DFT results

r²SCAN+rVV10 predicts that Ba2CuNS (space group I4mm) has a volume of 25.9 Å^3/atom.
Experiment gives Th3N4 (R-3m) a density of 10.5 g/cm³ (α). HSE06 predicts that rhombohedral Th3N4 (space group R-3m) has a computed direct band gap of 2.84 eV and a mass density of 10.63 g cm⁻³.
In experiments on CuAlO2 (R-3m), the volume is 10.04 Å³/atom (diffraction). r²SCANh predicts that delafossite CuAlO2 (space group R-3m) has a volume of 9.8 Å^3/atom.
PBEsol on HSE06 bands+SOC gives trigonal B2NP (space group P3m1) (uniaxially strained by +0.8% along [1-100]) (remark: doubtful) a 300 K electron mobility averaged over x, y and z of 435.7 cm²/(V s), a longitudinal electron mobility (parallel to stress, 300 K) of 316.6 cm²/(V s), an average electron mobility perpendicular to the stress at 300 K of 495.3 cm²/(V s), an isotropically averaged hole mobility (T = 300 K) of 531.6 cm²/(V s), a μp (∥ stress, 300 K) of 406.1 cm²/(V s) and a 300 K mobility of holes averaged over directions perpendicular to the stress of 594.4 cm²/(V s).
r2SCAN gives tetragonal SrNi2B2N (space group I4/mmm) a total magnetic moment per atom of 0.00 Bohr magnetons per atom.
HSEsol gives a (11-20)-oriented rhombohedral ScInN2 surface (space group R-3m) (film thickness 6.6 Å) a computed band gap of 1.25 eV.
Experiment gives unstrained BP (zinc blende, F-43m) a band gap of 2.02 eV (single crystal, 298 K, indirect, photo-emf at Au contact). TPSS predicts that c-BP (uniaxially strained by -3% along [111]) has a computed band gap of 1.05 eV.
r²SCAN+rVV10 predicts that tetragonal Fr2TeI4Br2 (space group I4/mmm) has an E_form of -1.03 eV/atom.